First-principles data

## Rb2SrSnS4 (I-42m)
r²SCAN+D3(BJ) results
lowest q = 0 optical phonon frequency ν_opt (minus sign if imaginary): 62.20 cm^-1
⟨ε∞⟩: 4.116
direction-averaged n(0): 2.029
birefringence (ne − no): 0.076

## P6/mmm LaGa2(10-11) on I4/mcm SrS2(112)
r²SCAN+rVV10 with HSE06 band edges results
remark: this method failed a lab check: a barrier's change between two metals on one substrate
barrier height ΦBn: 1.56 eV
barrier height ΦBp: 0.82 eV

## Be₄PoTe₃ (P-43m, cubic)
HSE06+D3 results
average volume per atom: 22 Å³/atom

## Nb6CN5 (P-3m1)
mBEEF results
average volume per atom: 11 Å³/atom

## Ta4Fe5Zn (P4/mmm)
r2SCAN results
C11: 311 GPa
C12: 132 GPa
C13: 130 GPa
C33: 313 GPa
C44: 77.4 GPa
C66: 92.4 GPa

## SrAuScSe₃ (P2₁/m, monoclinic)
r²SCAN + spin-orbit coupling results
remark: The undoped crystal's own electrons and holes change the coefficient by 10 μV/K or more up to 10¹⁹ per cm³ at 300 K, up to 10²⁰ at 600 K and up to 10²⁰ at 900 K, and the second set's often at heavier doping and lower temperature too. Those values, of which some even have their sign reversed, hang on the gap, and on giving electrons and holes the same relaxation time. r2SCAN usually makes a gap too narrow. HSE06 gives these bands a gap of 0.50 eV
undoped electrical conductivity over relaxation time along the third principal axis at 300 K: 0.083 ×10¹⁸ per Ω m s
undoped electrical conductivity over relaxation time along the third principal axis at 600 K: 0.20 ×10¹⁸ per Ω m s
undoped electrical conductivity over relaxation time along the third principal axis at 900 K: 0.33 ×10¹⁸ per Ω m s

## monoclinic CaGa₄O₇(20-1) deposited on hexagonal BN(0001), lattice match 2
r²SCAN+rVV10 with HSE06 band edges results
valence band offset ΔEv (positive if lower in BN): -1.14 eV
conduction band offset ΔEc (positive if lower in BN): -2.17 eV

## rock-salt YS (Fm-3m)
PBEsol, Reuss's bound at 300 K, on the crystal relaxed again in that results
compression modulus: 99 GPa
experimental value: bulk modulus = 96.9 GPa (single crystal, sound velocity at 30 MHz)

## Ca₂YAl (P4mm, tetragonal)
r2SCAN results
plasma frequency: 2.65 eV
r.m.s. Fermi speed: 3.70 ×10⁵ m/s
ρ0 × λ: 28.5 ×10⁻¹⁶ Ω m²
ħω_p,min: 2.44 eV
maximum plasma frequency: 3.01 eV
ρλ along the most favorable axis: 22.1 ×10⁻¹⁶ Ω m²

## Os₂Ir₃ (R-3m, rhombohedral)
revTPSS results
formation energy per atom: 0.0 eV per atom

## NiPdP (P-62m, hexagonal)
r2SCAN results
small-sphere absorption in water over the 400–700 nm range: 17 μm²/μm³
small-sphere absorption in water over the 700–1350 nm range: 6.2 μm²/μm³

## ScSbS₃ (P2₁/m, monoclinic)
HSE06 + spin-orbit coupling results
intrinsic carrier density at 600 K: 1.9e+14 cm⁻³
intrinsic carrier density at 900 K: 2.5e+16 cm⁻³

## BaAg2MnV2O8 (P-3)
r²SCAN+U results
me* (∥ ab): 4.2 m_0
c-axis electron effective mass: 3.8 m_0

## CaPt3Si2 (C2/m)
HSE06 results
computed energy gap: 0.0 eV

## Li₂In₂GeS₆ (Cc, monoclinic)
r2SCAN results
remark: signs depend on the cell's orientation
electronic EO coefficient r11^el: -0.95 pm/V
electronic EO coefficient r53^el: 0.80 pm/V
electronic EO coefficient r31^el: 0.75 pm/V
electronic EO coefficient r33^el: 0.86 pm/V
electronic EO coefficient r51^el: -0.29 pm/V
electronic EO coefficient r23^el: -0.45 pm/V

## Cs₂H₄AsPO₈ (C2, monoclinic)
HSE06+BSE results
Eb^exc of the direct-exciton ground state: 2.144 eV
optical gap (lowest bright exciton): 4.494 eV
refractive index at λ = 589 nm from the Bethe–Salpeter equation: 1.635

## Ca₃Rh₂Ga₃ (Pnma, orthorhombic)
r2SCAN results
mean Ca Bader volume: 15.0 Å^3
mean Rh Bader volume: 27.6 Å^3
mean Ga Bader volume: 24.6 Å^3

## GaSiAs (Imm2, orthorhombic)
r²SCAN+rVV10 results
density: 4.41 g/cm3
ΔE vs. competing phases: 58 meV per atom
cohesion energy: 3.87 eV per atom

## Sc4IrAu2Zn (R-3m)
r2SCAN results
interband ε2 at 0.5 eV: 62
interband ε2 at 0.75 eV: 37
interband ε2 at 1 eV: 25
interband ε2 at 1.25 eV: 18
interband ε2 at 1.5 eV: 14
interband ε2 at 2 eV: 11

## Rb₂In₃ (102) surface (I4/mmm, tetragonal), RbIn₂ termination above Rb₂In₂, from the bulk band edges
HSE06 results
surface IP: 2.1 eV

## SrLa4Al4TiO15 (Pmma)
r2SCAN results
valence-band separation Ev1 − Ev2: 0.00 eV

## In₃PAsSb (Cm, monoclinic)
PBEsol results
average volume per atom: 29 Å³/atom

## HfRh₄Zn₂Si (P4/mmm, tetragonal), germanium-on-silicon substitution (Ge_{Si}), 1 of 4 replaced
r2SCAN results
density of states within about 0.4 eV of the Fermi energy: 0.235 states/eV per atom

## 8H-SiC, uniaxial [1-100] strain of -3%
r²SCAN+D3(BJ)-ATM results
lowest q = 0 optical phonon frequency ν_opt (minus sign if imaginary): 112.8 cm^-1
⟨ε∞⟩: 6.545
direction-averaged n(0): 2.558
experimental value: unstrained SiC (hexagonal, P63mc): refractive index = 2.63 (300 K); unstrained SiC (zincblende, F-43m): electronic permittivity = 6.48